DFT results

Compound	Symmetry	observed	Method	Remark	Result
orthorhombic ReFe4	Fmmm	-	r2SCAN	-	largest site-resolved magnetic moment 2.85 Bohr magnetons; magnetization 0.00 T; unsigned degree of spin polarisation at E_F 0.00 %; FM stabilisation energy against the most favourable competing order -6 meV per magnetic atom
cubic AlTi2O4	Fd-3m	-	r2SCAN	-	largest site-resolved magnetic moment 0.69 Bohr magnetons; magnetization 0.00 T; unsigned degree of spin polarisation at E_F 0.00 %; FM stabilisation energy against the most favourable competing order -25 meV per magnetic atom
monoclinic LiMnMoO4F	C2/c	-	r2SCAN	-	largest site-resolved magnetic moment 4.11 Bohr magnetons; magnetization 0.00 T; FM stabilisation energy against the most favourable competing order -35 meV per magnetic atom
rhombohedral V13S24	R-3	-	r2SCAN	-	largest site-resolved magnetic moment 1.84 Bohr magnetons; magnetization 0.30 T; FM stabilisation energy against the most favourable competing order 13 meV per magnetic atom
tetragonal LaCo2Ir2B4	P-4	-	r2SCAN	-	largest site-resolved magnetic moment 0.59 Bohr magnetons; magnetization 0.00 T; unsigned degree of spin polarisation at E_F 0.00 %; FM stabilisation energy against the most favourable competing order -6 meV per magnetic atom
hexagonal Cu5FeRh6O13	P-6m2	-	r2SCAN+U	the magnetic order is undecided	largest site-resolved magnetic moment 3.62 Bohr magnetons; magnetization 0.00 T
double perovskite Ba2NiMoO6	-	ordered moment 2.04 μB (for Ni, neutron powder diffraction)	r2SCAN+U	-	largest site-resolved magnetic moment 1.72 Bohr magnetons; magnetization 0.00 T; FM stabilisation energy against the most favourable competing order -14.3 meV per magnetic atom
KBaBi2CrTc3O12	R3	-	r2SCAN	-	largest site-resolved magnetic moment 2.30 Bohr magnetons; magnetization 0.00 T; FM stabilisation energy against the most favourable competing order -173 meV per magnetic atom
MnSbO(BO3)	Pnma	-	r2SCAN+U	-	largest site-resolved magnetic moment 4.19 Bohr magnetons; magnetization 0.00 T; FM stabilisation energy against the most favourable competing order -31 meV per magnetic atom
rhombohedral MnZrO3	R-3	-	r2SCAN+U	-	largest site-resolved magnetic moment 4.23 Bohr magnetons; magnetization 0.00 T; FM stabilisation energy against the most favourable competing order -11 meV per magnetic atom
monoclinic ordered CoSe0.5S1.5	P2_1	-	r2SCAN	-	largest site-resolved magnetic moment 1.16 Bohr magnetons; magnetization 0.26 T; unsigned degree of spin polarisation at E_F 100 %; FM stabilisation energy against the most favourable competing order 71 meV per magnetic atom
NiAs-type TiSb	-	-	r2SCAN	the magnetic order is undecided	largest site-resolved magnetic moment 0.31 Bohr magnetons; magnetization 0.00 T; unsigned degree of spin polarisation at E_F 0.00 %; FM stabilisation energy against the most favourable competing order -2 meV per magnetic atom
tetragonal Mn12Ge4N3	P4/m	-	r2SCAN	the magnetic order is undecided	largest site-resolved magnetic moment 3.48 Bohr magnetons; magnetization 0.00 T; unsigned degree of spin polarisation at E_F 0.00 %; FM stabilisation energy against the most favourable competing order -177 meV per magnetic atom
monoclinic Gd5Sc3O12	P2_1/c	-	r2SCAN	the magnetic order is undecided	largest site-resolved magnetic moment 6.85 Bohr magnetons; magnetization 0.31 T; FM stabilisation energy against the most favourable competing order -2 meV per magnetic atom
triclinic Hg3Cd8MnTe12	P1	-	r2SCAN+rVV10	-	largest site-resolved magnetic moment 4.38 Bohr magnetons; magnetization 0.00 T; FM stabilisation energy against the most favourable competing order -2 meV per magnetic atom
B2 MnNi	Pm-3m	-	r2SCAN	-	largest site-resolved magnetic moment 3.78 Bohr magnetons; magnetization 2.25 T; unsigned degree of spin polarisation at E_F 40 %; FM stabilisation energy against the most favourable competing order 139 meV per magnetic atom
hexagonal MnCoGe	P6_3mc	MnCoGe (TiNiSi type, Pnma): saturation moment per atom 1.29 μB; MnCoGe (hexagonal Ni2In-type, P63/mmc): ordered moment 2.4 μB (for Mn, NMR)	r2SCAN	the magnetic order is undecided	largest site-resolved magnetic moment 3.54 Bohr magnetons; magnetization 0.00 T; unsigned degree of spin polarisation at E_F 0.00 %; FM stabilisation energy against the most favourable competing order -1 meV per magnetic atom
cubic Mn4Co8Si3B	Pm-3m	-	r2SCAN	-	largest site-resolved magnetic moment 3.11 Bohr magnetons; magnetization 1.32 T; unsigned degree of spin polarisation at E_F 99 %; FM stabilisation energy against the most favourable competing order 90 meV per magnetic atom
tetragonal V5Pd2Au4	I4/mmm	-	r2SCAN	-	largest site-resolved magnetic moment 1.73 Bohr magnetons; magnetization 0.06 T; unsigned degree of spin polarisation at E_F 25 %; FM stabilisation energy against the most favourable competing order -45 meV per magnetic atom
Ti3Sn	Cmcm	-	r2SCAN	-	largest site-resolved magnetic moment 0.91 Bohr magnetons; magnetization 0.00 T; unsigned degree of spin polarisation at E_F 0.00 %; FM stabilisation energy against the most favourable competing order -33 meV per magnetic atom
tetragonal La2FeTe4	I-4m2	-	r2SCAN+rVV10	-	largest site-resolved magnetic moment 3.32 Bohr magnetons; magnetization 0.00 T; unsigned degree of spin polarisation at E_F 0.00 %; FM stabilisation energy against the most favourable competing order -43 meV per magnetic atom
cubic GdNi7O12	Im-3	-	r2SCAN	the magnetic order is undecided	largest site-resolved magnetic moment 6.92 Bohr magnetons; magnetization 0.00 T; unsigned degree of spin polarisation at E_F 91 %; FM stabilisation energy against the most favourable competing order 0.0 meV per magnetic atom
hexagonal Hf6FeSb2	P-62m	-	r2SCAN	-	largest site-resolved magnetic moment 1.61 Bohr magnetons; magnetization 0.00 T; unsigned degree of spin polarisation at E_F 0.00 %; FM stabilisation energy against the most favourable competing order -4 meV per magnetic atom
tetragonal MnCoGa	I-4m2	-	r2SCAN	-	largest site-resolved magnetic moment 3.47 Bohr magnetons; magnetization 0.00 T; unsigned degree of spin polarisation at E_F 0.00 %; FM stabilisation energy against the most favourable competing order -185.1 meV per magnetic atom